Calculated properties

r2SCAN run on rhombohedral molybdenum diboride finished: shear modulus = 237 GPa, Young's modulus = 567 GPa, Poisson ratio = 0.20, density = 7.14 g/cm³, hydrostatic bulk modulus = 310 GPa, universal anisotropy index = 0.05; vs observed: density = 7.12 g/cm³ (rhomb), bulk modulus = 296 GPa (powder, synchrotron XRD in diamond anvil cell); MoB2 (phase not stated): Young's modulus = 569 GPa